Simulation summary

| compound | symmetry | case | method | remark | result |
|---|---|---|---|---|---|
| monoclinic Al4SiO8 | C2/m | - | DFT (PBEsol) | - | reciprocal of the direction-averaged inverse hole effective mass 5.489 m₀ |
| amorphous O-Ta (28.6 at.% Ta, balance O) | - | substitutional scandium impurity at the tantalum site, site-averaged | HSE06 hybrid DFT | this method failed its lab check; a learned potential made the glass | trap level E_t − E_v (0/-1) 2.20 eV; trap depth E_c − E_t (0/-1) 2.69 eV; trap level E_t − E_v (-1/-2) 1.34 eV; trap depth E_c − E_t (-1/-2) 3.54 eV; trap level E_t − E_v (0/-2) 1.77 eV; trap depth E_c − E_t (0/-2) 3.12 eV |
| rhombohedral BaSr2(PO4)2 | R-3m | for T = 300 K | r2SCAN meta-GGA | - | frequency ω at which the normalized cumulative κ_L of 100 nm grains reaches 50% 69 cm⁻¹; frequency ω at which the normalized cumulative κ_L of 100 nm grains reaches 90% 204 cm⁻¹ |
| monoclinic La2RhIr | P21/m | - | r2SCAN meta-GGA | - | imaginary dielectric function ε_2 (interband only) at 3 eV 18; imaginary dielectric function ε_2 (interband only) at 5 eV 8.8 |
| RbMnHP3O10 | C2 | - | r2SCAN+U | - | electron effective mass 1.10 m₀ |
| Ba2RuCuN | P4/mmm | - | r2SCAN+rVV10 | - | C_abs/V of a small sphere in water (400–700 nm) 27 μm²/μm³; C_abs/V of a small sphere in water (700–1350 nm) 6.3 μm²/μm³ |
| trigonal Mg2Al2Te2Se3 | P-3m1 | electron transport | HSE06 + spin-orbit coupling | - | Seebeck coefficient (1e+18 cm⁻³ doping, 300 K) -494 uV/K; Seebeck coefficient (1e+19 cm⁻³ doping, 300 K) -300 uV/K; Seebeck coefficient (1e+20 cm⁻³ doping, 300 K) -138 uV/K; Seebeck coefficient (1e+21 cm⁻³ doping, 300 K) -36 uV/K |
| monoclinic Sr5In4 | C2/m | - | r2SCAN meta-GGA | - | Fermi-level density of states 0.72 per eV per atom |
| LuPtSn | P31m | neutral Pt-on-Sn antisite, 27-atom cell, from the pure elements | HSE06 hybrid DFT | doubtful: it includes the strain energy of another functional's geometry | defect formation enthalpy ΔH_f 0.3 eV |
| cubic CaRhAs | P213 | - | r2SCAN meta-GGA | - | C_abs/V of a small sphere in water (400–700 nm) 20 μm²/μm³; C_abs/V of a small sphere in water (700–1350 nm) 6.8 μm²/μm³ |
| orthorhombic Zn5Te4S | Imm2 | - | r2SCAN and r2SCAN+rVV10 | - | optical dielectric constant 7.48; ε_ion 2.82; refraction index 2.73; linear birefringence 0.016; R (below E_g) 0.216; electronic part of the polarisability (α_el) 42.7 Å³ per formula unit |
| RaBeH4 | Ama2 | - | r2SCAN meta-GGA | - | a-axis hole effective mass 1.1 m₀; hole eff. mass (b direction) 2.4 m₀; m_h* along c 4.6 m₀ |
| LaYAl2 | P4/mmm | - | PET-OMat-S (machine-learned potential) | - | polycrystalline shear modulus in the Voigt-Reuss-Hill approximation 31.06 GPa; E_VRH 78.74 GPa; elastic constant C11 70.72 GPa; elastic constant C12 48.22 GPa; elastic constant C13 48.01 GPa; elastic constant C33 79.11 GPa |
| tetragonal HfCu4ZnAl2 | P4/mmm | - | DFT (PBEsol) | - | K_0 136 GPa |
| tetragonal YAgMgF6 | P42nm | yttrium-on-magnesium antisite defect | r2SCAN with HSE06 band edges | - | emission bandwidth at 300 K for hole capture by a center of charge -1 0.67 eV |
| V4Zn5 | I4/mmm | - | r2SCAN meta-GGA | - | K_0 114 GPa |
| Li4SrP2 | R-3m | - | HSE06+D3 | - | computed minimum vertical gap between the valence and conduction bands 2.56 eV; computed band gap with SOC 1.55 eV; D_calc 2.59 g/cm^3; formation energy with respect to competing phases -8 meV atom⁻¹ |
| tetragonal KBa4Sb3O | I4/mcm | - | r2SCAN and r2SCAN+rVV10 | - | ω_LO,max 326 cm⁻¹ |
| monoclinic SrGa2Bi | P21/m | - | r2SCAN+rVV10 | - | elastic stiffness constant C44 17.3 GPa; elastic stiffness constant C55 14.2 GPa; elastic stiffness constant C66 25.1 GPa; elastic stiffness constant C15 3.3 GPa; elastic stiffness constant C25 7.4 GPa; elastic stiffness constant C35 10.1 GPa |
| MgZnSeS | P3m1 | Tm on Zn's site | r2SCAN with HSE06 band edges | 4f levels left out | trap level E_t − E_v (+1/0) 2.81 eV; trap depth E_c − E_t (+1/0) 0.04 eV |
| cubic Cs12K3Au4 | Im-3m | pH: 7 | a Pourbaix diagram (r2SCAN, with tabulated energies of ions and oxides) | - | energy above the Pourbaix hull at pH = 7 and E = 1.23 V 3.16 eV/atom; atomic fraction lost to dissolution or gas evolution at pH 7 and 1.23 V (excluding O and H) 79 %; Pilling–Bedworth ratio for the O-containing solids formed at pH 7 and 1.23 V 0.0 |
| ScCu5Al2 | P4/mmm | - | r2SCAN meta-GGA | - | imaginary dielectric function ε_2 (interband only) at 0.5 eV 64; imaginary dielectric function ε_2 (interband only) at 0.75 eV 47; imaginary dielectric function ε_2 (interband only) at 1 eV 44; imaginary dielectric function ε_2 (interband only) at 1.25 eV 38; imaginary dielectric function ε_2 (interband only) at 1.5 eV 26; imaginary dielectric function ε_2 (interband only) at 2 eV 12 |
| NiIr5 | Amm2 | - | r2SCAN meta-GGA | - | magnetic moment 0.0 μB/atom |
| tetragonal Sc2NiCu | P4/mmm | - | r2SCAN meta-GGA | - | elastic stiffness constant C11 167 GPa; elastic stiffness constant C12 71.7 GPa; elastic stiffness constant C13 80.0 GPa; elastic stiffness constant C33 158 GPa; elastic stiffness constant C44 48.9 GPa; elastic stiffness constant C66 39.6 GPa |